Calculated properties

Mg₁₆ZnAl₁₂ (I-43m) by r2SCAN meta-GGA → absorption of a small sphere in water (400 to 700 nm) 5.1 μm²/μm³, absorption of a small sphere in water (700 to 1350 nm) 1.5 μm²/μm³
PtCu₅Zn₆ (Immm), (001) facet, 11.5 Å film by SG4 (remark: doubtful: it includes the strain energy of another functional's geometry) → surface energy 1.61 J/m²
CrVO4-type VPO₄ by GW (G0W0@r²SCAN) → calculated band gap 2.76 eV
Li4AgCl5 (R-3m) by HSE06 hybrid DFT → elastic Debye temperature 296.3 K
Mg₅Ag (Amm2), (100) facet by r2SCAN meta-GGA → surface energy 0.68 J/m²
In(101) on Al-ended AlB2(0001) (aluminium diboride structure) by r²SCAN+rVV10 → work of separation 1.12 J/m², work of adhesion (at most twice the metal's surface energy) 1.03 J/m², contact angle 0 degrees, spacing 2.44 Å
Ba₂LaCu₂TaO₈ (P4/mmm) by r2SCAN meta-GGA → elastic constant (C11) 321 GPa, elastic constant (C12) 110 GPa, elastic constant (C13) 74.3 GPa, elastic constant (C33) 171 GPa, elastic constant (C44) 62.5 GPa, elastic constant (C66) 101 GPa
Pd12Sn3Si (P4/mmm) by r2SCAN meta-GGA → unscreened plasma energy of free electrons 1.84 eV, least unscreened plasma energy over polarisations 1.79 eV, plasmonic quality −ε1/ε2 at 633 nm 0.27, sunlight absorbed by an opaque piece 35 %, daylight through a 10 nm film 15 %, width of hyperbolic range 0.00 eV
LiCuZnSiS₄ (Pc) by HSE06 hybrid DFT → calculated band gap 3.67 eV
NpMoO₄(OH)₂ (P-1) by HSE06 hybrid DFT → calculated band gap 2.00 eV
Ca₃AlN₃ (P2₁/c), hole carriers by HSE06 + spin-orbit coupling → Seebeck coefficient at 300 K (doping 1e+18 per cm³) 740 μV/K, Seebeck coefficient at 300 K (doping 1e+19 per cm³) 542 μV/K, Seebeck coefficient at 300 K (doping 1e+20 per cm³) 344 μV/K, Seebeck coefficient at 300 K (doping 1e+21 per cm³) 152 μV/K
MoIr₂ (Pnma) by r2SCAN meta-GGA → energy of the cheapest swap of two unlike atoms 1.18 eV
Mo (Im-3m) by rVV10 → volume 16.2 Å³ per atom [observed: volume = 15.57 Å³/atom (diffraction)]
C6H18Cl4P2Si (P21/c) by r²SCAN+rVV10 → shear modulus 6.3 GPa, Young's modulus 16.2 GPa, Poisson ratio 0.28, density 1.59 g/cm³, hydrostatic bulk modulus 11.9 GPa, universal anisotropy index 0.37
Na₃ScBr₆ (P-31c), (0001) facet, 19.4 Å film by DFT (PBEsol) → surface electron affinity 4.37 eV
K₂CuNbSe₄ (Fddd) by r²SCAN+rVV10 and r²SCAN → strongest infrared line 324 cm-1, strongest infrared line's intensity 334 km/mol, total infrared intensity 816 km/mol, highest polar longitudinal frequency 342 cm-1
CsSb(PO₄)₂ (P-3), O monovacancy (VO), site 2d at 1/3 2/3 0.15 by r²SCAN with HSE06 band edges (remark: further charges may be stable) → emission width at 300 K (electron capture at charge +1) 0.79 eV
SrCuO₆I (P-31c), -3% biaxial strain in the (0001) plane by r2SCAN meta-GGA → volume 13.3 Å³ per atom
Sc₃WN₅ (P-1) by r2SCAN meta-GGA → density 5.79 g/cm³, cohesive energy 6.48 eV/atom
marcasite-type FeSe2 (Pnnm) by RPBE → elastic constant C33 216 GPa, elastic constant C44 67.0 GPa, elastic constant C66 103 GPa
Ni3Pt2 (P21/m) by r2SCAN meta-GGA → states at the Fermi level 0.76 per eV per atom
skutterudite LaOs₄Sb₁₂ by r2SCAN meta-GGA → lattice constant a 9.367 Å [observed: a = 9.308 Å]
CsFe₂P₂ (I4/mmm) by DFT (PBEsol) → energy of formation -0.58 eV per atom
EuBiW2O9 (Pnma) by r²SCAN+rVV10 → net moment 0.46 μB per atom
Zn₂InNbN₄ (I-42m), (001) facet by r²SCAN+rVV10 (remark: may be polar) → surface energy 2.99 J/m²
blossite (Cu₂V₂O₇) by WC (remark: not the ground state) → net moment 0.18 μB per atom
Ni₀.₂₆₇Nb₀.₇₃₃B (Cmcm), random mixed crystal by r2SCAN meta-GGA → energy of formation -0.54 eV per atom
KGdGeSe₄ (P2₁) by r²SCAN+rVV10 → energy of formation -1.30 eV per atom
Cu3Au8 (C2/m) by r2SCAN meta-GGA → permittivity at 633 nm (ε1) -9.1, permittivity at 633 nm (ε2) 6.9
TiMo₂Al₂ (P4/mbm), -2.4% biaxial strain in the (110) plane by r2SCAN meta-GGA → strain normal to the (110) plane 1.495 %
LaPdMnGe₂ (I-4m2) by DFT-LDA (remark: doubtful: it includes the strain energy of another functional's geometry) → energy of formation -0.57 eV per atom
CaNbIr (P4/nmm) by r2SCAN meta-GGA → field gradient Vzz (Ca) -1.47 ×10²¹ V/m², field gradient's asymmetry (Ca) 0.00, quadrupole coupling size (Ca) 1.45 MHz, highest NQR line (Ca) 0.310 MHz, field gradient Vzz (Nb) 7.01 ×10²¹ V/m², field gradient's asymmetry (Nb) 0.00